Computed values

NbP5O15 [P1] by a learned potential, harmonic, at constant volume, on a structure that the potential relaxed and DFT didn't => harmonic phonon heat capacity at 298 K calculated with a machine-learned potential 317 J/(mol K)
Sb4 Zr5 [P63/mcm] by PET-MAD, harmonic (on a structure that the potential relaxed and DFT didn't) => first phononic band gap edge ratio from a machine-learned interatomic potential (upper/lower, 1 when there is no gap) 1, ZPE (MLIP) 24.8 meV atom⁻¹, MLIP vibrational entropy S_vib at 298 K 343.8 J/(mol K), harmonic phonon heat capacity at 298 K calculated with a machine-learned potential 216.0 J/(mol K)
Al1 B1 N2 [P-4m2] by PET-OMAD-S (machine-learned potential) => entropy at 298.15 K 30.844 J/(mol K)
Cu1 Ru1 Ti2 [P4/mmm] by PET-OMAD-S (machine-learned potential) => minimum optical phonon frequency ω_min at the Γ point (imaginary modes negative) 136.7 cm-1, orientation-averaged linear thermal expansion coefficient αL(300 K) 11.22 ppm/K, Grüneisen parameter at 300 K 1.944, molar heat capacity at constant pressure and 300 K 95.24 J/(mol K), entropy at 298.15 K 130.28 J/(mol K)
La2 N2 O1 Sr1 [Immm] by a learned potential, harmonic, at constant volume, on a structure that the potential relaxed and DFT didn't => harmonic phonon heat capacity at 298 K calculated with a machine-learned potential 133.8 J/(mol K)
B4PN3 [Cm] by DFT (PBEsol) => average ε∞ 6.773, orientation-averaged linear thermal expansion coefficient αL(300 K) 2.784 ppm/K, Grüneisen parameter at 300 K 0.930, molar heat capacity at constant pressure and 300 K 89.68 J/(mol K), entropy at 298.15 K 47.088 J/(mol K), orientationally averaged refractive index in the long-wavelength limit 2.603
MgAgSb [F-43m] by PET-OMAD-S (machine-learned potential) => minimum optical phonon frequency ω_min at the Γ point (imaginary modes negative) 132.2 cm-1, orientation-averaged linear thermal expansion coefficient αL(300 K) 20.02 ppm/K, Grüneisen parameter at 300 K 2.100, molar heat capacity at constant pressure and 300 K 74.85 J/(mol K), entropy at 298.15 K 122.73 J/(mol K); vs observed: linear thermal expansion coefficient = 21 10⁻⁶/K (300 to 693 K, high-temperature powder X-ray diffraction)
N4 Ti3 Y1 [Pm-3m] by DFT (PBEsol) => orientation-averaged linear thermal expansion coefficient αL(300 K) 9.830 ppm/K, Grüneisen parameter at 300 K 2.345, molar heat capacity at constant pressure and 300 K 162.64 J/(mol K), entropy at 298.15 K 147.12 J/(mol K)
Cu2 Sr1 [P6/mmm] by a learned potential, harmonic, on a structure that the potential relaxed and DFT didn't => first phononic band gap edge ratio from a machine-learned interatomic potential (upper/lower, 1 when there is no gap) 1, ZPE (MLIP) 21.5 meV atom⁻¹, MLIP vibrational entropy S_vib at 298 K 124.5 J/(mol K)
L12 lanthanum tristannide (LaSn3) by PET-OMAD-S (machine-learned potential) => orientation-averaged linear thermal expansion coefficient αL(300 K) 16.23 ppm/K, Grüneisen parameter at 300 K 1.857, molar heat capacity at constant pressure and 300 K 100.96 J/(mol K), entropy at 298.15 K 198.20 J/(mol K); vs observed: linear thermal expansion coefficient = 18.8 10⁻⁶/K (293 K)
rock-salt TiC [Fm-3m], at 12 GPa by PET-OMAD-S (machine-learned potential) => orientation-averaged linear thermal expansion coefficient αL(300 K) 5.365 ppm/K, Grüneisen parameter at 300 K 1.397, molar heat capacity at constant pressure and 300 K 33.80 J/(mol K), entropy at 298.15 K 24.28 J/(mol K); vs observed: TiC (Fm-3m) at ambient pressure: heat capacity = 8.04 cal/(mol K) (293 K), standard entropy = 24.2 J/(mol K) (298 K); TiC (fcc, Fm-3m) at ambient pressure: linear thermal expansion coefficient = 7.4 10⁻⁶/K
TiTaNbC3 [I4mm] by DFT (PBEsol) => minimum optical phonon frequency ω_min at the Γ point (imaginary modes negative) 165.0 cm-1, orientation-averaged linear thermal expansion coefficient αL(300 K) 5.333 ppm/K, Grüneisen parameter at 300 K 1.764, molar heat capacity at constant pressure and 300 K 109.80 J/(mol K), entropy at 298.15 K 103.26 J/(mol K)
Ca3UO6 [R3] by PBEsol, harmonic => PBEsol first phonon gap edge ratio (upper/lower, 1 if gapless) 1.06, phonon zero-point energy (ZPE) with the PBEsol functional 56.6 meV atom⁻¹, vibrational contribution to the entropy at T = 298 K from DFT-PBEsol 216 J/(mol K), isochoric heat capacity at T = 298 K from harmonic lattice dynamics (DFT-PBEsol) 205 J/(mol K)
Be2 F8 Li1 Y1 [I-4m2] by PBEsol, harmonic => PBEsol first phonon gap edge ratio (upper/lower, 1 if gapless) 1.07, phonon zero-point energy (ZPE) with the PBEsol functional 64.3 meV atom⁻¹, vibrational contribution to the entropy at T = 298 K from DFT-PBEsol 269 J/(mol K), isochoric heat capacity at T = 298 K from harmonic lattice dynamics (DFT-PBEsol) 232 J/(mol K)
Al3 P1 Sb2 [Imm2] by DFT (PBEsol) => minimum optical phonon frequency ω_min at the Γ point (imaginary modes negative) 61.62 cm-1, orientation-averaged linear thermal expansion coefficient αL(300 K) 3.633 ppm/K, Grüneisen parameter at 300 K 0.481, molar heat capacity at constant pressure and 300 K 133.26 J/(mol K), entropy at 298.15 K 176.64 J/(mol K)
Au2 Nb1 Pd1 [Pmmn], element: Au by a learned potential, harmonic, at constant volume, on a structure that the potential relaxed and DFT didn't => harmonic phonon heat capacity at 298 K calculated with a machine-learned potential 96.0 J/(mol K)